{"formula": "Ti3VO8", "sg": "C222", "xc": "r2SCAN+U", "volume [Å³ per atom]": 11.5}
{"formula": "Tl3NbSe4(100) surface", "sg": "I-43m", "case": "outermost layer 2 Se, subsurface Tl3Nb", "xc": "r2SCAN+rVV10", "filled surface states above valence top [eV]": 0.14, "tensile surface stress averaged over directions [N/m]": 0.2}
{"formula": "Sc2Co5ZnSi2", "sg": "P4/mbm", "xc": "r2SCAN", "magnetic moment [μB per atom]": 0.00}
{"formula": "CaInP", "sg": "P3m1", "xc": "r2SCAN+rVV10", "distance to the next valence band [eV]": 1.27}
{"formula": "Ta2Pd", "sg": "P4/nmm", "case": "+1.5% shear strain between [001] and [100]", "xc": "r2SCAN", "density of states within about 0.2 eV of the Fermi level [states/eV per atom]": 0.783, "energy relative to the unstrained cell [meV/atom]": 1.045, "shear stress [GPa]": 1.341}
{"formula": "C10H13ClN4O3", "sg": "P-1", "xc": "r2SCAN+rVV10", "field gradient Vzz (Cl) [×10²¹ V/m²]": 33.9, "field gradient's asymmetry (Cl)": 0.04, "quadrupole coupling size (Cl) [MHz]": 66.9, "highest NQR line (Cl) [MHz]": 33.5}
{"formula": "amorphous La53Ta27Al15Hf5 oxide", "xc": "r2SCAN+rVV10", "remark": "a learned potential made the glass", "density [g/cm³]": 6.56}
{"formula": "baddeleyite TiO2", "xc": "HSE06", "calculated least direct gap [eV]": 3.93, "lab value": "TiO2 (anatase, I41/amd): smallest direct gap 3.98 eV (experiment quoted from earlier work)"}
{"formula": "GeTeSe", "sg": "P1", "xc": "r2SCAN+rVV10", "exfoliation energy [meV/Å²]": 15.3, "exfoliation energy [meV/atom]": 64, "layer step in vacuum level [eV]": 0.11}
{"formula": "Hf4Mn2Fe5Co", "sg": "C2/m", "xc": "PBEsol", "density [g/cm³]": 11.92, "mean distance to the nearest neighbour [Å]": 2.552, "lattice constant a [Å]": 8.463, "lattice constant b [Å]": 4.837, "lattice constant c [Å]": 8.394, "β of the conventional cell [°]": 109.6}
{"formula": "MgCuP", "sg": "P-62m", "xc": "r2SCAN", "shear modulus [GPa]": 53.9, "Young's modulus [GPa]": 138, "Poisson ratio": 0.28, "density [g/cm³]": 4.51, "hydrostatic bulk modulus [GPa]": 102, "universal anisotropy index": 0.35}
{"formula": "chalcopyrite CuInTe2", "xc": "MS2", "lattice constant a [Å]": 6.191, "lattice constant c [Å]": 12.346, "lab value": "a = 6.179, c = 12.365 Å (chalcopyrite, 298 K)"}
{"formula": "BiTiSiO5", "sg": "P21/c", "xc": "r2SCAN+U+rVV10", "density [g/cm³]": 5.85, "energy above competing phases [meV/atom]": 101}
{"formula": "CH10AlFN2O6P2", "sg": "Cmcm", "case": "V_O defect, site 16h at 0.08 0.16 0.57, in equilibrium with the phases into which the crystal would decompose", "xc": "r2SCAN+rVV10 with HSE06 band edges", "remark": "further charges may be stable", "formation energy with Fermi level at valence band top (charge +2) [eV]": -2.43, "formation energy with Fermi level at valence band top (charge +1) [eV]": -0.76, "formation energy with Fermi level at valence band top (charge 0) [eV]": 2.00}
{"formula": "RbKNbBr6", "sg": "P-31c", "xc": "HSE06", "sizes of the largest moments within atomic spheres (Nb) [μB]": 0.70}
{"formula": "SrCeN2", "sg": "R-3m", "xc": "r2SCAN", "electron Frohlich coupling": 4.51, "hole Frohlich coupling": 1.73, "hole polaron binding [meV]": 109, "hole polaron mass [m_e]": 1.5, "mean longitudinal polar phonon [meV]": 61}
{"formula": "ZnIn2SnN4", "sg": "I-4", "xc": "HISS", "calculated smallest direct gap [eV]": 1.657, "hole mass (harmonic mean over directions) [m_e]": 0.317}
{"formula": "SrGa2GeSiO8", "sg": "P21/c", "xc": "r2SCAN", "bulk modulus [GPa]": 74}
{"formula": "Cd2BeTe3", "sg": "Cmc21", "case": "carriers: electrons", "xc": "HSE06 with spin-orbit coupling where it matters, at 300 K", "density-of-states mass of the electrons in HSE06 [mₑ]": 0.14}
{"formula": "GdY3Au4", "sg": "Pm", "xc": "r2SCAN", "plasma frequency [eV]": 2.30, "rms Fermi velocity [×10⁵ m/s]": 2.56, "resistivity times mean free path [×10⁻¹⁶ Ω m²]": 26.6, "lowest plasma frequency [eV]": 2.15, "highest plasma frequency [eV]": 2.48, "resistivity times mean free path along best axis [×10⁻¹⁶ Ω m²]": 22.3}
{"formula": "Sc2Rh6C", "sg": "Fm-3m", "xc": "r2SCAN", "shear modulus [GPa]": 104, "Young's modulus [GPa]": 270, "Poisson ratio": 0.30, "density [g/cm³]": 9.56, "hydrostatic bulk modulus [GPa]": 222, "universal anisotropy index": 0.18}
{"formula": "LaYAsSe", "sg": "R3m", "xc": "r2SCAN+rVV10", "shear modulus [GPa]": 46.5, "Young's modulus [GPa]": 117, "Poisson ratio": 0.25, "density [g/cm³]": 6.01, "hydrostatic bulk modulus [GPa]": 78.3, "universal anisotropy index": 1.3}
{"formula": "Li8TaNb7O24", "sg": "R3", "xc": "r2SCAN", "mean on site force constant (Li) [N/m]": 48, "mean on site force constant (Ta) [N/m]": 519, "mean on site force constant (Nb) [N/m]": 509, "mean on site force constant (O) [N/m]": 218}
{"formula": "roubaultite (Cu2U3O8(CO3)2(OH)2·4H2O)", "xc": "r2SCAN+U+rVV10", "energy above hull [meV/atom]": 0.0, "density [g/cm³]": 4.85, "formation energy with spin-orbit coupling [eV/atom]": -1.860, "lab value": "density 4.71 g/cm³ (roubaultite, calculated from X-ray cell)"}